compound & space group & system & theory & remark & result & experiment \\
\hline
Zr4GaPN2 & P-6m2 & C substituting for N (CN), 1 in 8 & r2SCAN & - & ΔE_sub 1.26 eV & - \\
Y3ScRh4 & P4/mmm & - & r2SCAN & - & hyperbolic spectral bandwidth Δ(ħω) 0.00 eV; mean imaginary part of the interband dielectric function from 800 to 2500 nm 33 & - \\
In4AlP3Sb2 & I-4m2 & (100) facet, 8.6 Å film & PBEsol & - & calculated energy band gap 0.74 eV & - \\
TiPtSi & P-62m & - & HSE06 & - & max. abs. magnetic moment per Ti atom (within atomic spheres) 0.28 μ_B & - \\
Ga2Sn3 & I4/mmm & - & r2SCAN & elastically unstable & density 6.95 g/cm^3 & - \\
HgP2 & Pna21 & electron carriers & r2SCAN + spin-orbit coupling & - & Seebeck coefficient S at T = 600 K and doping concentration 1e+18 cm⁻³ -664 uV/K; Seebeck coefficient S at T = 600 K and doping concentration 1e+19 cm⁻³ -467 uV/K; Seebeck coefficient S at T = 600 K and doping concentration 1e+20 cm⁻³ -275 uV/K; Seebeck coefficient S at T = 600 K and doping concentration 1e+21 cm⁻³ -115 uV/K & - \\
Sc6Zr2O & C2/m & - & r2SCAN & - & largest atomic magnetic moment 0.16 μ_B; saturation magnetisation μ_0M_s 0.00 T; magnitude of the spin polarisation P at the Fermi energy 0.00 %; energy by which FM order is favored over the best competing order -6 meV per magnetic atom & - \\
cobalt disilicide (111)/germanium monosulfide monolayer & - & - & r2SCAN+rVV10 & the sheet didn't stay whole & rigid work of separation 1.24 J m-2; interfacial separation d_int 2.23 Å; contact work function 5.26 eV; shift of the vacuum level caused by the 2D overlayer -0.860 eV & - \\
CrTeCl & P3m1 & - & r2SCAN+rVV10 & - & antiferromagnetic-to-paramagnetic transition temperature 48 K; mean-field ordering temperature 335 K; ΘCW 323 K; bandwidth of spin-wave excitations 101 meV & - \\
NiRhF6 & R-3 & - & r2SCAN+U & - & E_hull 0.0 meV/atom; density 4.81 g/cm^3 & - \\
RbVP2S7 & C2 & - & r2SCAN+rVV10 & - & elastic modulus c11 82.1 GPa; elastic modulus c12 15.8 GPa; elastic modulus c13 11.4 GPa; elastic modulus c22 53.6 GPa; elastic modulus c23 7.7 GPa; elastic modulus c33 29.5 GPa & - \\
LaInS3 & Pnma & La-on-In antisite (LaIn) & r2SCAN with HSE06 band edges & - & zero-phonon energy for electron capture at a centre of charge +1 1.53 eV; lattice reorganization energy λ (e⁻ capture, initial q = +1) 0.75 eV; ⟨ħω⟩ (e⁻ capture, initial q = +1) 24 meV; Huang–Rhys factor S (lower bound, electron capture, q = +1) 32.1; classical activation energy for non-radiative electron capture by a centre of charge +1 0.20 eV; emission peak energy for radiative electron capture in charge state +1 0.78 eV & - \\
LaCoGa6 & P4/mmm & - & r2SCAN & - & NN Ga–Ga separation 2.43 Å; Co–Ga nearest-neighbor distance 2.47 Å; La–Ga nearest-neighbor distance 3.23 Å & - \\
magnesium orthovanadate & R-3m & - & r2SCAN & - & thermal pressure coefficient along the a axis at 300 K 3.5 MPa/K; ∂Pb/∂T at constant strain at 300 K 3.5 MPa/K; thermal pressure coefficient along the c axis at 300 K 2.4 MPa/K & - \\
Sr2YGaCr2O7 & Ima2 & - & r2SCAN+U & - & B0 111 GPa & - \\
cuprous sulfate & Fddd & - & r2SCAN+rVV10 & - & root mean square displacement (RMSD) of O along the crystallographic a axis at 298 K 0.147 Å; u_rms(O) along b at 298 K 0.094 Å; rms displacement of O along c at 298 K 0.144 Å & - \\
CaMo0.5Se0.5O4 & I41/a & disordered solid solution & HSE06 & - & calculated energy band gap 5.17 eV & - \\
NaCuTiTeSe2 & P21/m & - & r2SCAN & - & Bader partial charge averaged over Na sites 0.87 e; Bader partial charge averaged over Cu sites 0.20 e; Bader partial charge averaged over Ti sites 1.68 e; Bader partial charge averaged over Te sites -0.61 e; Bader partial charge averaged over Se sites -1.07 e & - \\
Sr2Sn & Pnma & (101) facet, terminated by Sn over Sr, from the bulk band edges & HSE06 & - & valence band maximum below the vacuum level 3.07 eV & - \\
Rh3Bi2As2 & P21/c & - & r2SCAN & - & enthalpy of formation -0.34 eV/atom & - \\
YScNb2Ge2 & P4mm & - & r2SCAN & - & imaginary part of the dielectric constant due to interband transitions at 0.5 eV 25; imaginary part of the dielectric constant due to interband transitions at 0.75 eV 17; imaginary part of the dielectric constant due to interband transitions at 1 eV 16; imaginary part of the dielectric constant due to interband transitions at 1.25 eV 19; imaginary part of the dielectric constant due to interband transitions at 1.5 eV 22; imaginary part of the dielectric constant due to interband transitions at 2 eV 19 & - \\
Co2CrGaO6 & R3 & -0.8% biaxial strain in the (0001) plane & PBEsol & - & highest spin moment of any atom 2.518 μ_B; median photon energy hν for optical transitions 1.306 eV; strain energy 1.508 meV/atom; average in-plane stress (tensile positive) -3.129 GPa & - \\
BaSc4O6 & Cmcm & - & r2SCAN & - & plasma energy ħω_p 2.69 eV; Fermi velocity vF (rms) 2.89 ×10⁵ m/s; ρ·λ 22.5 ×10⁻¹⁶ Ω m²; minimum unscreened plasma frequency 1.57 eV; largest intraband plasma frequency 3.55 eV; resistivity scaling figure of merit ρλ for the best axis 14.1 ×10⁻¹⁶ Ω m² & - \\
Cu5Al4 & I4/mmm & - & r2SCAN & - & volume per atom 12.9 Å³ per atom & - \\
ordered Mg0.25Zn0.75S & R3m & - & PBEsol & - & lowest zone-center optical phonon frequency (negative if imaginary) 50.00 cm⁻¹ & - \\
Cd9Al2Zn13O24 & Cm & close pair & HSE06 & - & calculated largest spacing between adjacent energy levels near the Fermi level 0.757 eV; calculated energy gap between occupied and unoccupied states 0.000 eV & - \\
Bi6GeTe10 & R-3m & - & HSE06 + spin-orbit coupling & - & Seebeck coefficient at zero doping and T = 300 K -27 uV/K; Seebeck coefficient at zero doping and T = 900 K -10 uV/K & - \\
zirconium(IV) sulfide & P63mc & - & HSE06+D3(BJ) & - & B0 46 GPa & ZrS2 (P-3m1): bulk modulus = 32.7 GPa (powder, synchrotron XRD without pressure medium) \\
vanadium antimonate & Pbcn & - & r2SCAN & - & density 4.87 g/cm^3; E_coh 5.11 eV/atom & VSbO4 (P42/mnm): density = 5.98 g/cm³ \\
Zr8VSn2 & Immm & - & r2SCAN & - & average QTAIM atomic volume of Zr 20.2 Å3; average QTAIM atomic volume of V 20.3 Å3; average QTAIM atomic volume of Sn 31.0 Å3 & - \\
La3Au3Sb4 & I-43d & - & GW (G0W0@r2SCAN) & - & calculated smallest direct gap 1.05 eV; QP renormalization factor Z_VBM 0.77; quasiparticle weight at the conduction band minimum 0.77; calculated E_gap with SO coupling 0.77 eV; calculated smallest same-k valence-to-conduction gap with SOC 0.93 eV & smallest direct gap = 0.7 eV (polycrystal, optical reflectivity), band gap = 0.15 eV (polycrystal, optical reflectivity) \\
Zn3BeTe4 & P-43m & - & r2SCAN+rVV10 & - & density 5.56 g/cm^3; energy above the lowest-energy combination of other phases 11 meV/atom; E_coh 2.86 eV/atom & - \\